Task: estimate the r²SCAN result for Cu2ZnSiS4 in Pc (+2.4% biaxial strain in the (100) plane).
Answer: lattice constant a 6.113 Å, lattice constant b 6.522 Å, lattice constant c 9.803 Å, density 3.934 g/cm³, mean distance to the nearest neighbour 2.215 Å and shortest distance from Cu to its first shell of neighbours 2.297 Å
Experimentally, Cu2ZnSiS4 (Pc) has a = 6.134 Å (synchrotron powder X-ray diffraction, on the paper's own axes). Experimentally, unstrained Cu2ZnSiS4 (orthorhombic wurtz-stannite, Pmn21) has a density of 3.97 g/cm³ (calculated from X-ray cell).

Q: What does r²SCAN give for Y4Ir3Ga16 in P4/mmm?
A: The field gradient Vzz (Y) is 2.39 ×10²¹ V/m² and the field gradient's asymmetry (Y) is 0.76.

Q: What does r2SCAN+rVV10 give for WNb3S7Te in Pm (at 4.5 GPa)?
A: The density of states within about 0.4 eV of the Fermi level is 0.552 states/eV per atom.

Q: What does r²SCAN give for PbSn4MgSe6 in P2/m?
A: The formation energy is -0.59 eV per atom.

Q: What does r2SCAN + spin-orbit coupling give for electrons in HfTi2Ni4As4 in Pm (remark: The undoped crystal's own electrons and holes change the coefficient by 10 μV/K or more up to 10²¹ per cm³ at 300 K, up to 10²¹ at 600 K and up to 10²¹ at 900 K, and the second set's often at heavier doping and lower temperature too. Those values hang on the overlap, and on giving electrons and holes the same relaxation time. r2SCAN can close a real gap. HSE06 gives these bands no gap)?
A: The Seebeck coefficient at 300 K (doping 1e+18 per cm³) is -4 μV/K, the Seebeck coefficient at 300 K (doping 1e+19 per cm³) is -4 μV/K, the Seebeck coefficient at 300 K (doping 1e+20 per cm³) is -9 μV/K and the Seebeck coefficient at 300 K (doping 1e+21 per cm³) is -42 μV/K.

Q: What does sX-LDA give for calcium dicarbide-II in C2/c?
A: The calculated smallest direct gap is 3.649 eV.

Q: What does r2SCAN+U give for K4Fe2O5 in P2_1/c?
A: The distance to the next valence band of its spin is 0.00 eV.

Task: estimate the r²SCAN result for NiCoN in P4/mmm.
Answer: formation energy 0.11 eV per atom

Q: What does r²SCAN give for La4ZnIn3 in P4/mmm?
A: The reflectance (450 nm) is 58 %, the reflectance (550 nm) is 64 %, the reflectance (633 nm) is 57 % and the reflectance (650 nm) is 57 %.

Task: estimate the SCAN result for H5NBr2 in Imm2 (under 4 GPa).
Answer: calculated band gap 5.35 eV

Q: What does HSE06 + spin-orbit coupling give for electron transport in BiGaS3 in Ama2?
A: The Seebeck coefficient at 300 K (doping 1e+18 per cm³) is -401 μV/K, the Seebeck coefficient at 300 K (doping 1e+19 per cm³) is -210 μV/K, the Seebeck coefficient at 300 K (doping 1e+20 per cm³) is -73 μV/K and the Seebeck coefficient at 300 K (doping 1e+21 per cm³) is -42 μV/K.

Q: What does HSE give for FrRb3Au4 in R-3m?
A: The calculated band gap is 0.54 eV.

Q: What does r²SCAN give for SrCaRh2Zn in Imm2?
A: The shear modulus is 28.5 GPa, the Young's modulus is 75.7 GPa, the Poisson ratio is 0.33, the density is 6.24 g/cm³, the hydrostatic bulk modulus is 72.8 GPa and the universal anisotropy index is 0.75.

Task: estimate the HSE result for LiCuSe in F-43m (on the lattice of LiCuS).
Answer: calculated band gap 2.20 eV

Task: estimate the DFT-LDA result for CrNi5 in Cmmm.
Answer: density of states within about 0.2 eV of the Fermi level 1.567 states/eV per atom, spin polarisation near the Fermi level 23.64 % and largest spin moment on one atom 1.170 μB

Q: What does HSE give for magnesium aluminium oxide (MgAl2O4) in P3m1?
A: The electronic permittivity is 2.88, the refractive index is 1.70, the birefringence is 0.003, the reflectance below the gap is 0.067 and the electronic polarisability is 6.07 Å³ per formula unit.
Experimentally, MgAl2O4 (Fd-3m) has an electronic permittivity of 2.96 (square of refractive index). Experimentally, MgAl2O4 (spinel, Fd-3m) has a refractive index of 1.717 (at 589 nm, natural gem spinel).